Electron affinity
- Se: 2.02 eV
- Cs: 0.47 eV
- Ni: 1.16 eV
- Dy: 0.015 eV
- F: 3.40 eV
- Be: no stable anion